Task: estimate the DFT (PBE) result for ZrCo3B2 (P6/mmm, #191).
Answer: lowest optical phonon at the zone centre (negative if imaginary) 140.4 cm⁻¹

Task: estimate the r2SCAN+rVV10 result for NaAlI4 (I-4, #82).
Answer: shear modulus 1.6 GPa and Young's modulus 4.4 GPa

Task: estimate the r2SCAN meta-GGA result for TaLuS2 (P-6m2, #187).
Answer: formation energy -1.15 eV/atom

Task: estimate the PBEsol with the coupling to phonons result for La2Th (I4/mmm).
Answer: Sommerfeld coefficient γ 13.88 mJ/(mol K²)

Task: estimate the DFT-LDA result for NaLi2Au (Fm-3m, #225).
Answer: volume 16.5 Å³/atom

Q: What does LDA (VWN)+SOC give for ScAg2In (Fm-3m, #225)?
A: The density of states within about 0.2 eV of the Fermi level is 0.394 states/eV per atom and the mean Fermi velocity is 6.135 10⁵ m/s.

Q: What does r2SCAN+U give for Pb2FeVO6 (I4mm, #107)?
A: The largest atomic moment is 3.70 μB, the magnetisation is 0.00 T and the lead of parallel spins over the best other order is -13 meV per magnetic atom.

Q: What does DFT (PBE) give for CuMn2ScSe4 (P42/nmc, #137)?
A: The density is 3.99 g/cm³, the energy above competing phases is 15 meV/atom and the cohesive energy is 4.02 eV/atom.

Task: estimate the r2SCAN meta-GGA result for VCrH3 (Cmme, #67).
Answer: formation energy -0.11 eV/atom

Task: estimate the HSE06 hybrid DFT result for (C3H3N3)2(I2) (P-1, #2).
Answer: calculated band gap 3.36 eV

Q: What does r2SCAN meta-GGA give for Mn3NiN (P4/mmm)?
A: The magnetic moment is 1.01 μB/atom.

Task: estimate the rev-vdW-DF2 result for PbI4 (R-3m, #166).
Answer: volume 48.2 Å³/atom

Task: estimate the r2SCAN+U result for CdFe(CO3)2 (P-1, #2).
Answer: density 4.51 g/cm³ and energy above competing phases -1 meV/atom

Task: estimate the PBE+D3(BJ) result for an atomically thin sheet of Bi2Sb2S3Te3 (Cm, #8) (thickness 1 layer).
Answer: cleavage energy 0.39 J/m2

Task: estimate the r2SCAN meta-GGA result for GdIrH2 (Cmcm, #63) (remark: the magnetic order is undecided).
Answer: largest atomic moment 6.89 μB, magnetisation 0.00 T, size of the spin polarisation at Fermi level 0.0 % and lead of parallel spins over the best other order -4 meV per magnetic atom

Q: What does HSE06 hybrid DFT give for ZnGa2AsP2H3Se (Cmc21, #36)?
A: The volume is 18.5 Å³/atom.

When InBr (Cmcm) is measured, the volume is 32.67 Å³/atom (diffraction).
Q: What does HSE06+D3 give for InBr (P213)?
A: The volume is 32.8 Å³/atom.

Q: What does r2SCAN+rVV10 give for Na2AgBi (P63/mmc, #194)?
A: The density is 5.69 g/cm³, the energy above competing phases is 39 meV/atom, the cohesive energy is 2.30 eV/atom and the states at Fermi level is 0.02 per eV per atom.

Q: What does DFT (PBEsol) give for Ta6AuGa (Pm-3, #200) (wavelength: 633, thickness: 10)?
A: The least plasma energy over polarisations is 3.81 eV and the width of the hyperbolic range of photon energy is 0.00 eV.

Q: What does r2SCAN meta-GGA give for tavorite LiMg(SO4)F?
A: The density is 2.77 g/cm³, the energy above competing phases is 2 meV/atom and the cohesive energy is 4.72 eV/atom.

Task: estimate the r2SCAN+rVV10 result for Cs4AgCl3 (Pm-3m, #221).
Answer: density 3.57 g/cm³, energy above competing phases 106 meV/atom and cohesive energy 2.93 eV/atom

Q: What does HSE06 hybrid DFT give for Ti2O3(OH)2·2H2O (C2/m, #12)?
A: The calculated band gap is 4.43 eV.

Q: What does r2SCAN+rVV10 give for BaBiSe2F (P4/nmm)?
A: The density is 6.49 g/cm³, the energy above competing phases is 26 meV/atom and the cohesive energy is 4.18 eV/atom.

Q: What does r2SCAN+rVV10 give for BaCdAsF (P4/nmm, #129)?
A: The calculated band gap is 1.29 eV.